Computed values

Compound, Symmetry, Case, observed, Method, Result
InV2O6, C2, -, -, HSE06 hybrid DFT, calculated least direct gap 1.99 eV
layered perovskite RbLaTa₂O₇, -, -, "optical gap 3.88 eV (roughly, at an unstated temperature, from a Tauc plot, on a powder)", GW (G0W0 from r²SCAN), calculated least direct gap 4.67 eV; quasiparticle weight at valence top 0.77; quasiparticle weight at conduction bottom 0.82; calculated band gap with spin-orbit coupling 4.39 eV; calculated least direct gap with spin-orbit coupling 4.61 eV
Sb2O3, Fd-3m, -, "Sb2O3 (Pccn): band gap 3.32 eV (powder, UV-Vis diffuse reflectance)", HSE06 hybrid DFT, calculated least direct gap 4.35 eV
K4NaCuO2S, P4/mmm, -, -, HSE06 hybrid DFT, calculated least direct gap 2.71 eV; calculated band gap with spin-orbit coupling 2.63 eV
F6 Nb1 Y1, "P2₁/m, No. 11", -, -, r2SCAN meta-GGA, calculated least direct gap 1.12 eV
Ge1 Li4 O4, "Cmcm, No. 63", -, -, HSE06 hybrid DFT, calculated least direct gap 6.19 eV; calculated band gap with spin-orbit coupling 6.19 eV
Ag1 F6 In1 Mg1, "P4₂nm, No. 102", -, -, HSE06 hybrid DFT, calculated least direct gap 3.86 eV; calculated band gap with spin-orbit coupling 3.55 eV
AgInGaAsS2, Imm2, -, -, HSE06 hybrid DFT, calculated least direct gap 0.88 eV; calculated band gap with spin-orbit coupling 0.86 eV; density 4.95 g/cm³; energy above competing phases 60 meV/atom
K2 Pb1 Te4 Zr1, "P2/m, No. 10", -, -, HSE06 hybrid DFT, calculated least direct gap 0.85 eV; calculated band gap with spin-orbit coupling 0.56 eV; calculated least direct gap with spin-orbit coupling 0.69 eV
aragonite (CaCO₃), -, -, -, HSE06 hybrid DFT, calculated least direct gap 6.22 eV
OsSb2, Pnnm, on the r2SCAN structure, -, B3LYP, calculated least direct gap 1.82 eV
K2TlAuCl6, P-1, -, -, HSE06 hybrid DFT, calculated least direct gap 1.81 eV; calculated band gap with spin-orbit coupling 1.19 eV; calculated least direct gap with spin-orbit coupling 1.70 eV